Simulation summary

Mn₄Co₈Ga₃Ge (R3̄m) | r2SCAN | plasma frequency 2.92 eV | rms Fermi velocity 2.68 ×10⁵ m/s | resistivity times mean free path 17.3 ×10⁻¹⁶ Ω m² | lowest plasma frequency 2.84 eV | highest plasma frequency 2.96 eV | resistivity times mean free path along best axis 16.7 ×10⁻¹⁶ Ω m²
Bi₇Ta₃O₁₈ (P1), vacant tantalum site (Va_Ta), 1a site, fractional coordinates 0.83, 0.65, 0.79, growth limit where the defect forms most readily | r2SCAN with HSE06 band edges (remark: further charges may be stable) | formation energy with Fermi level at valence band top (charge -4) 10.10 eV | formation energy with Fermi level at valence band top (charge -5) 11.03 eV
Y₄Mg₃Ni (P4/mmm) | r2SCAN | volume 25.4 Å³ per atom
Ag5Cd3MnAlGe2Te6Se6 (P1) | r2SCAN+rVV10 | formation energy -0.35 eV per atom
TiCr₆P₄ (P6̄m2) | r2SCAN | field gradient Vzz (Ti) 0.74 ×10²¹ V/m² | field gradient's asymmetry (Ti) 0.98 | quadrupole coupling size (Ti) 4.41 MHz | highest NQR line (Ti) 0.847 MHz
ordered K₀.₅Na₀.₅PaO₃ (R3) | HSE06 | theoretical band gap 5.05 eV
Tl₂CuBrCl₃ (Immm) | r2SCAN+rVV10 | nearest neighbours (Cu–Cl) 2.35 Å | nearest neighbours (Cu–Br) 2.54 Å | nearest neighbours (Tl–Cl) 3.12 Å
SrCa₂F₆ (P3̄m1), ion: Mn2+ | a hybrid's calculation of manganese's light (HSE06 ΔSCF on r2SCAN+U's structure, scaled to measurement) | energy of Mn²⁺'s emission 2.49 eV
M-YTaO4 (C2/c), holes | r2SCAN + spin-orbit coupling | Seebeck coefficient at 900 K (doping 1e+18 per cm³) 800 μV/K | Seebeck coefficient at 900 K (doping 1e+19 per cm³) 602 μV/K | Seebeck coefficient at 900 K (doping 1e+20 per cm³) 404 μV/K | Seebeck coefficient at 900 K (doping 1e+21 per cm³) 216 μV/K
CaYNi₂ (P4/mmm) | PBEsol | formation energy -0.18 eV per atom
VPd14Zn (P4/mmm) | r2SCAN | mean Bader charge (V) 1.31 e | mean Bader charge (Pd) -0.14 e | mean Bader charge (Zn) 0.60 e
I4/mmm Ba₄As₂O(001)/Fm3̄m RbI(100) | r2SCAN+rVV10 | work of separation 0.478 J/m² | shortest distance across 3.49 Å | interface dipole -0.343 eV
HfVO₃ (Pnma) | r2SCAN+U | formation energy -2.99 eV per atom
Mn₂HfGe₄O₁₂ (P4/nbm) | r2SCAN+U | electrons per atom (filled shells, Mn 3d) 5.2 | band centre from the valence band top (filled shells, Mn 3d) -2.47 eV | electrons per atom (filled shells, Hf 5d) 1.6 | band centre from the valence band top (filled shells, Hf 5d) -5.08 eV | electrons per atom (filled shells, Ge 4s) 0.5 | band centre from the valence band top (filled shells, Ge 4s) -8.98 eV
non-crystalline hafnium lanthanum aluminum oxynitride (Hf₀.₅La₀.₃₄Al₀.₁₆O₁.₂₅₁N₀.₃₃₃) | r2SCAN+rVV10 (remark: a learned potential made the glass) | Cahill-Pohl minimum thermal conductivity at 300 K 0.84 W/(m K) | Cahill-Pohl minimum thermal conductivity at high temperature 0.92 W/(m K) | longitudinal speed of sound 4.80 km/s | transverse speed of sound 2.43 km/s
Sr₂LaTaO₆ (C2/m) | HSE06 | theoretical least direct gap 5.44 eV | theoretical band gap with spin-orbit coupling 5.11 eV | theoretical least direct gap with spin-orbit coupling 5.36 eV
PdAuSn6Sb2 (C2), (100) surface, 17.4 Å film | r2SCAN+SOC (remark: doubtful: it includes the strain energy of another functional's geometry) | surface energy 0.34 J/m²
GaAlVF₆ (P312), temp. 300 K | r2SCAN+U | frequency below which heat is carried in 100 nm grains (50%) 101 cm-1 | frequency below which heat is carried in 100 nm grains (90%) 292 cm-1
Ga₃Al₂BAs₆ (P3m1) | PBEsol (remark: doubtful: the gap is so narrow that the bands may be crossed or inverted) | theoretical band gap 0.07 eV
Ta₀.₉Ge₀.₁O₂.₄₅ on Si | r2SCAN (remark: a learned potential made the glass; this method failed its lab check) | insulator density 6.379 g/cm³ | insulator's optical permittivity 3.725
Sr(NO₃)₂ (Pa3̄), yttrium-on-strontium substitution (Y_Sr), chemical potentials set by the host's decomposition products | r2SCAN with HSE06 band edges | formation energy with Fermi level in mid gap 2.64 eV
Ag₃CmF₇ (Cm) | r2SCAN | site moments (Cm) 6.27 μB
Tl3Cu8Co2S8 (I4/mmm), double counting: fixed, bands: r2scan, kelvin: 600 | r2SCAN+DMFT at 600 K with a fixed double counting, paramagnetic | paramagnet's gap by DMFT 0.0 eV | paramagnet's largest lasting local moment along one axis by DMFT 0.71 μB | largest instantaneous local moment along one axis by DMFT 1.63 μB
BiScS₃ (P2₁/m) | PET-OMAD-S (machine-learned potential) | formation energy -1.17 eV per atom